Computed values

Li2CN2 (I4/mmm, #139) (+2% [001] uniaxial strain, lateral dimensions fixed) was studied in PBE, where its harmonic mean of the directional hole effective masses equals 1.202 m0, its ΔE vs. the undeformed cell equals 1.563 meV/atom and its uniaxial normal stress (compression negative) equals 2.623 GPa.
Within r2SCAN, CuTa2O6 (P42/mnm) is found to have a density of 8.46 g/cm³, a ΔE vs. competing phases of 38 meV/atom, a cohesive energy (E_coh) of 6.63 eV/atom and a DOS at EF of 0.11 per eV per atom.
Within PBEsol, zinc-blende ZnS (F-43m, #216) (biaxial ε∥ = -3%, (001) plane) (remark: doubtful) is found to have a mean biaxial stress (tension positive) of -3.267 GPa.
Within r2SCAN, TiRh2Cu (P4/mmm, #123) is found to have a density of 9.80 g/cm³, a ΔE vs. competing phases of 10 meV/atom, a cohesive energy (E_coh) of 5.44 eV/atom and a DOS at EF of 0.96 per eV per atom.
Measurements on NdMg3 (Fm-3m) find a volume of 25.23 Å³/atom (diffraction). D03 NdMg3 was studied in r2SCAN, where its V/N equals 25.4 Å³ per atom.
SO4Cl2 (C2, #5) was studied in r2SCAN, where its electric field gradient Vzz at the Cl site equals 68.09 10²¹ V/m², its chlorine quadrupole asymmetry parameter equals 0.04, its ν_NQR(³⁵Cl) equals 67.27 MHz and its ³⁵Cl quadrupolar coupling constant CQ equals 134.50 MHz.
Within PW91, NaRhO2 (R-3m, #166) is found to have an electronic density of states near the Fermi level (within about 0.2 eV) of 0.197 states/eV per atom and a ⟨vF⟩ of 1.521 10⁵ m/s.
Within r2SCAN, RhReAs2Te2 (Pc) is found to have a high-frequency dielectric constant of 22.57.
Experiment gives Y2S3 (P21/m) a formation enthalpy of -1180 kJ/mol, or -2.446 eV/atom (298 K). Y2S3 (C2/m, #12) was studied in r2SCAN, where its formation enthalpy equals -2.39 eV/atom.
Within r2SCAN, UVN3 (Pnma, #62) is found to have a maximum on-site magnetic moment of 1.08 μ_B, a Js of 0.42 T, a magnitude of the spin polarisation P at the Fermi energy of 90 % and a ferromagnetic stabilization energy relative to the lowest competing magnetic order of 20 meV per magnetic atom.
Within r2SCAN+rVV10, MoBrF2 (Immm, #71) is found to have a density of 4.86 g/cm³, a ΔE vs. competing phases of 5 meV/atom and a cohesive energy (E_coh) of 4.30 eV/atom.
Mg2Cd2Zn3Se7 (R3m) was studied in RPBE, where its K0 equals 49 GPa.
Within PBEsol, rhombohedral Al4C3 is found to have a lowest ω_opt(Γ) (< 0 if imaginary) of 167.8 cm⁻¹, an orientation-averaged phonon thermal conductivity at room temperature of 25.45 W/(m K), a lattice thermal conductivity κ⊥ (normal to c) at room temperature of 26.34 W/(m K), a lattice thermal conductivity parallel to c (300 K) of 23.66 W/(m K) and a mean κ_lat of the monoisotopic crystal at room temperature of 25.49 W/(m K).
ScCrFeSi2 (Cmme) (double counting: fixed, kelvin: 600) was studied in PBEsol+DMFT at 600 K with a fixed double counting, where its relative DMFT spectral weight of the magnetic ions at the poorer gap edge (taken as 0 for no gap or a gap set by a wide band) equals 0.0 %.
Within r2SCAN+rVV10, Cs2NiTe4 (Cmcm, #63) is found to have a V/N of 40.0 Å³ per atom.
Within rev-vdW-DF2, POIBr2 (P-1) is found to have a density of 3.53 g/cm³ and a ΔE vs. competing phases of 64 meV/atom.
Al2BAs3 (I-4m2, #119) was studied in HSE06@PBE, where its computed bandgap energy equals 1.48 eV.
Within r2SCAN+U, Li2CrSiO4 (P-42c, #112) is found to have a formation enthalpy of -2.49 eV/atom.
Experimentally, ZnTe (F-43m) at ambient pressure has a volume of 28.22 Å³/atom (diffraction). ZnTe (F-43m, #216) (pressure: 1.5 GPa) was studied in bond-order (force field), where its V/N equals 26.7 Å³ per atom.
MoH2 (P6_3mc, #186) was studied in r2SCAN, where its V/N equals 6.9 Å³ per atom.
Within r2SCAN, CaNiCuSi2 (I-4m2, #119) is found to have a formation enthalpy of -0.52 eV/atom.
Se2S (C2) was studied in rev-vdW-DF2, where its formation enthalpy equals 0.03 eV/atom.
Within PBEsol, Sc2YN3 (I4/mmm) is found to have a computed bandgap energy of 0.00 eV.
Within PBE, HfMoSi (P3m1) is found to have a V/N of 18.0 Å³ per atom.
Within r2SCAN+rVV10, KRuO3 (R-3, #148) is found to have a maximum on-site magnetic moment of 1.37 μ_B, a Js of 0.00 T and a ferromagnetic stabilization energy relative to the lowest competing magnetic order of -261 meV per magnetic atom.
Within PBEsol, AuZn (Pm-3m, #221) (lattice fixed to that of CuZn) is found to have an electronic density of states near the Fermi level (within about 0.2 eV) of 0.201 states/eV per atom and a ⟨vF⟩ of 15.87 10⁵ m/s.
Within r2SCAN+rVV10, NiMn2SbO6 (P1, #1) is found to have a computed smallest direct gap of 0.30 eV.
PtCu2Al (Fm-3m) was studied in PW91, where its lowest ω_opt(Γ) (< 0 if imaginary) equals 149.5 cm⁻¹.
Measurements on LaPd2As2 (I4/mmm) find a band gap of 0 eV (ThCr2Si2 type, collapsed tetragonal, a metal, no gap). ThCr2Si2-type LaPd2As2 was studied in r2SCAN, where its computed bandgap energy equals 0.00 eV.
Within LDA, ordered Sn0.5Ge0.5Te(010) surface (Cm, #8) (d_slab = 4.3 Å) (remark: doubtful) is found to have a mean nearest-neighbour distance of 2.789 Å.
Within r2SCAN, CaY2SnC (P4/mmm, #123) is found to have a computed bandgap energy of 0.00 eV.
Within r2SCAN+rVV10, InGeF6 (R-3, #148) is found to have a density of 4.59 g/cm³ and a cohesive energy (E_coh) of 4.08 eV/atom.